According to DFT-r2SCAN, BaPd₂In (Pmmn, No. 59) has a colour CIELAB (L*) of 78, a colour CIELAB (a*) of 1, a colour CIELAB (b*) of 11 and a colour CIELAB (C*) of 12.
At the DFT-r2SCAN level, CoAl₂Si₂ (C2/m, No. 12) shows a rms displacement at 298 K (Si, a) of 0.077 Å, a rms displacement at 298 K (Si, b) of 0.077 Å and a rms displacement at 298 K (Si, c) of 0.068 Å.
At the DFT-r2SCAN level, zinc blende SiGe (+2.25% uniaxial strain along [110]) (remark: without LO-TO splitting) shows a highest zone-center phonon frequency of 414 cm-1. Experiment gives Si0.5Ge0.5 (diamond-type random alloy, Fd-3m) a highest zone-centre phonon of 490 cm⁻¹ (film, 300 K, Raman scattering).
At the r2SCAN with HSE06 band edges level, Br_S in pyrite-type CdS₂ (Pa-3, No. 205) shows an emission width at 300 K (electron capture at charge 0) of 0.45 eV.
At the DFT-PBEsol level, α-silver gallium oxide shows a mean electron effective mass of 0.33 m_e.
At the DFT-r2SCAN level, NiCoPd₂Te₆ (R3, No. 146) shows a mean spins with what they induce (Co) of 1.59 μB.
According to r2SCAN+rVV10 and r2SCAN, Sr₂ZnBiSb (Cmc2₁, No. 36) (remark: signs depend on the cell's orientation) has a piezoelectric stress coefficient (e15) of -0.07 C/m², a piezoelectric stress coefficient (e24) of -0.22 C/m², a piezoelectric stress coefficient (e31) of -0.22 C/m², a piezoelectric stress coefficient (e32) of -0.59 C/m² and a piezoelectric stress coefficient (e33) of 1.08 C/m².
According to r2SCAN+SOC, FrGaHP₃O₁₀ (C2, No. 5) has a r2SCAN gap with the coupling of 5.58 eV.
At the DFT-r2SCAN level, ScCu₆Ga₆ (Immm, No. 71) shows an interband ε2 (0.5 eV) of 68, an interband ε2 (0.75 eV) of 46, an interband ε2 (1 eV) of 40, an interband ε2 (1.25 eV) of 32, an interband ε2 (1.5 eV) of 28 and an interband ε2 (2 eV) of 24.
According to PBEsol+DMFT, Rh₆CuNiAl₄ (I4/mmm, No. 139) (+1.2% biaxial strain in the (001) plane) has a largest lasting moment of a d shell in the paramagnet of 0.781 μB and a largest instantaneous moment of a d shell of 1.153 μB.
At the DFT-r2SCAN level, the 119Sn Mössbauer spectrum of MgAg14Sn (P4/mmm) shows an isomer shift against CaSnO3 or SnO2 (Sn) of 2.00 mm/s.
At the DFT-r2SCAN level, W₂MnB₂ (100) (P4/mbm, No. 127) (a half-occupied layer of Mn termination above B) shows an outer atoms move out from slab middle (Mn) of 0.14 Å.
According to DFT-r2SCAN, RuPtCuSi (F-43m, No. 216) has a permittivity at 633 nm (ε1) of 0.23 and a permittivity at 633 nm (ε2) of 17.
At the r2SCAN+rVV10 level, C₉H₁₀Cl₂CuN₂ (P-1, No. 2) shows a mean Bader basin volume (N) of 12.3 Å³, a mean Bader basin volume (H) of 6.2 Å³, a mean Bader basin volume (Cu) of 13.1 Å³, a mean Bader basin volume (C) of 9.9 Å³ and a mean Bader basin volume (Cl) of 33.3 Å³.
At the r2SCAN+U level, AgMnO₃ (Cmmm, No. 65) shows a net magnetic moment of 0.45 μB/atom.
At the DFT-r2SCAN level, LaMgPd₂Al (P4/nmm, No. 129) shows a unscreened plasma energy of free electrons of 4.50 eV, a least unscreened plasma energy over polarisations of 4.21 eV, a lowest plasmon of 10.92 eV, a plasmonic quality −ε1/ε2 at 633 nm of 0.66, a sunlight absorbed by an opaque piece of 34 % and a daylight through a 10 nm film of 37 %.
At the strained cells' stresses (r2SCAN) level, FeTiTe (F-43m, No. 216) (temperature: 300, bands: hse06, carriers: holes, doping: 19) shows a longitudinal modulus, as AMSET was given it of 268 GPa.
At the DFT-HSE06 level, LaCu₇O₁₂ (110) (Im-3, No. 204) (2 O termination above O, from the bulk band edges) shows a surface electron affinity of 5.54 eV.
According to r2SCAN+rVV10 shifted to the HSE06 gap, Na₂ZrSb₂Se₆ (C2/m, No. 12) has a refractive index at long wavelengths of 3.33, an electronic permittivity of 11.1, a refractive index at 589 nm of 4.35, a birefringence at long wavelengths of 0.856, a birefringence at 589 nm of 2.021 and an onset of direct absorption at 1 per μm of 1.72 eV.
According to DFT-r2SCAN, RbNaGeF₆ (P312, No. 149) has an electrons per atom (filled shells, F 2p) of 5.7 and a band centre from the valence band top (filled shells, F 2p) of -1.20 eV.
At the DFT-r2SCAN level, Y₃GaSi₃ (Imm2, No. 44) shows a resistivity at 300 K (a) of 18 μΩ cm, a resistivity at 300 K (b) of 54 μΩ cm and a resistivity at 300 K (c) of 47 μΩ cm.
According to DFT-r2SCAN, Ba₃Sr₃In₂Ga (P-62m, No. 189) has a magnetisation of 0.061 T and a spin polarisation at Fermi level of -53 %.
According to r2SCAN+rVV10, K2SiSeS2 (C2/m) has a mean Bader charge (K) of 0.83 e, a mean Bader charge (Si) of 2.58 e, a mean Bader charge (Se) of -1.35 e and a mean Bader charge (S) of -1.45 e.
According to DFT-PBEsol, Ti₃MnCo₄ (Im-3m, No. 229) has a volume of 12.2 Å³/atom.
According to DFT-HSE06, Pt₃Ni (P4/mmm, No. 123) has a calculated band gap of 0.00 eV.
According to PBEsol+DMFT, a neutral B interstitial in Sc2CrPt9 (P4/mmm) (24-atom cell) has a largest lasting moment of a d shell in the paramagnet of 4.022 μB and a largest instantaneous moment of a d shell of 4.162 μB.
At the DFT-PBEsol level, open-framework silicon (Si24) (Cmcm, No. 63) shows a lowest optical phonon at the zone centre (negative if imaginary) of 54.77 cm⁻¹.
At the r2SCAN+U level, calcite-type chromium borate shows a nearest neighbours (B–O) of 1.38 Å and a nearest neighbours (Cr–O) of 2.00 Å.
At the HISS level, Vac_Cl (q = 0) in a sheet of CoAlCl₆ (32-atom cell) (remark: doubtful: the cells may be in different spin or electronic states, so their differences needn't come from the stated change) shows an electron affinity of 6.88 eV.
At the r2SCAN+rVV10 level, zircon (ZrSiO₄) shows a volume of 10.9 Å³/atom. When it is measured, the volume is 10.97 Å³/atom (diffraction).
According to DFT-r2SCAN, the (10-11) surface of SrSn3Se4 (R3m) has a surface energy of 0.22 J/m2.
According to DFT-HSE06, Tl₃Zn₂SnF₉ (P-3m1, No. 164) has a calculated least direct gap of 3.90 eV, a calculated band gap with spin-orbit coupling of 3.68 eV and a calculated least direct gap with spin-orbit coupling of 3.68 eV.